{"compound": "W2O2I3Br5", "space_group": "P1", "method": "r²SCAN+rVV10", "mean distance from I to its nearest neighbour [Å]": 2.679}
{"compound": "Ca2InAl", "space_group": "Fm-3m", "method": "DFT-r2SCAN", "wavelength (dip in reflectance) [nm]": 540, "reflectance (dip in reflectance) [%]": 52}
{"compound": "Ta2V3Mo4", "space_group": "C2/m", "method": "DFT-r2SCAN", "net magnetic moment [μB per atom]": 0.00}
{"compound": "cubic zirconium vanadate", "space_group": "Pa-3", "system": "Ir at the Zr position, 1 in every 4 substituted", "method": "DFT-r2SCAN", "substitution energy [eV]": 9.47}
{"compound": "CaZn13", "space_group": "Fm-3c", "method": "DFT-r2SCAN", "remark": "without LO-TO splitting", "highest zone-center phonon frequency [cm⁻¹]": 235}
{"compound": "MgMo2O7 (magnesium dimolybdate)", "space_group": "P21/c", "system": "electrons in the conduction band", "method": "r²SCAN with spin–orbit coupling", "highest power factor over relaxation time (300 K) [×10¹⁰ W/(m K² s)]": 12, "highest power factor over relaxation time (600 K) [×10¹⁰ W/(m K² s)]": 18, "highest power factor over relaxation time (900 K) [×10¹⁰ W/(m K² s)]": 18}
{"compound": "BaY2S4", "space_group": "Cmcm", "system": "calculated at 600 K", "method": "r²SCAN+rVV10", "cubic forces at classical thermal displacements percent of harmonic": 26, "four phonon percent of heat carrying phonons scattering": 17, "tunnelling percent of conductivity": 13}
{"compound": "VW2Ga2B4", "space_group": "Immm", "method": "DFT-r2SCAN", "volume [Å³ per atom]": 10.3}
{"compound": "non-crystalline Hf0.1818Si0.1818N0.1818O0.4545", "system": "Sn at the Si position, avg. over sites", "method": "DFT-HSE06", "remark": "this method missed its lab check in oxides; a learned potential made the glass; only 1 of 6 sites gave a value", "vertical level above valence band (charge +1 to 0) [eV]": 1.58, "vertical level below conduction band (charge +1 to 0) [eV]": 2.59, "vertical level above valence band (charge 0 to -1) [eV]": 3.86, "vertical level below conduction band (charge 0 to -1) [eV]": 0.77}
{"compound": "Ca3Mg7Ga4", "space_group": "C2/m", "method": "DFT-r2SCAN", "calculated band gap [eV]": 0.00}
{"compound": "LaNiO3", "space_group": "Imma", "method": "optB86b-vdW", "density of states within about 0.2 eV of the Fermi level [states/eV per atom]": 0.334}
{"compound": "BaYBSe4", "space_group": "P21/m", "method": "DFT-HSE06", "electronic permittivity": 6.03, "refractive index": 2.46, "birefringence": 0.115, "reflectance below the gap": 0.177, "electronic polarisability [Å³ per formula unit]": 26.1}
{"compound": "FeSc(AsO4)2", "space_group": "I-4m2", "method": "r²SCAN+U", "mean electron effective mass [electron masses]": 17.00}
{"compound": "SrMgZn2F8", "space_group": "Cmmm", "system": "(100) facet, 10.1 Å thick film", "method": "DFT-r2SCAN", "surface energy [J/m²]": 0.69}
{"compound": "La2Pd2SiP", "space_group": "P-6m2", "method": "DFT-r2SCAN", "resistivity times mean free path along worst axis [×10⁻¹⁶ Ω m²]": 185}
{"compound": "Li2HfO3 (lithium hafnate)", "space_group": "C2/c", "system": "native O interstitial", "method": "r²SCAN with HSE06 band edges", "transition level above valence band (+2/+1) [eV]": 0.33, "transition level below conduction band (+2/+1) [eV]": 5.69, "transition level above valence band (+1/0) [eV]": 0.72, "transition level below conduction band (+1/0) [eV]": 5.30, "transition level above valence band (-1/-2) [eV]": 3.47, "transition level below conduction band (-1/-2) [eV]": 2.55}
{"compound": "NaInO2 (sodium indate)", "space_group": "R-3m", "measured": "band gap 3.9 eV (rhombohedral delafossite, powder, diffuse reflectance spectroscopy)", "method": "HSE06+D3", "calculated least direct gap [eV]": 3.90}
{"compound": "Lu(10-10)/SrSnO3(010) interface", "method": "r²SCAN+rVV10", "remark": "this method failed a lab check: work of separation", "work of separation [J/m²]": 1.67}
{"compound": "half-Heusler HfCoSb", "space_group": "F-43m", "method": "r²SCAN with spin–orbit coupling", "valence spin splitting [meV]": 0.00, "conduction spin splitting [meV]": 0.00, "conduction spin splitting coefficient α [eV Å]": 0.07}
{"compound": "Nb2In", "space_group": "P21/m", "method": "HSEsol", "calculated band gap [eV]": 0.00}
{"compound": "PtPd6Hg", "space_group": "P4/mmm", "method": "DFT-r2SCAN", "volume [Å³ per atom]": 15.6}
{"compound": "AlF3(0001)/Ta2O5(100) interface", "method": "r²SCAN+rVV10", "shortest distance across [Å]": 1.81}
{"compound": "LaRh2Ga2", "space_group": "P4/nmm", "method": "DFT-r2SCAN", "resistivity at 300 K [μΩ cm]": 70.0}
{"compound": "Zn3BeTe4", "space_group": "P-43m", "system": "F at the Te position", "method": "DFT-HSE06", "transition level above valence band (+1/-1) [eV]": 1.41, "transition level below conduction band (+1/-1) [eV]": 1.37, "transition level above valence band (-1/-2) [eV]": 2.31, "transition level below conduction band (-1/-2) [eV]": 0.47, "transition level above valence band (-2/-3) [eV]": 2.69, "transition level below conduction band (-2/-3) [eV]": 0.09}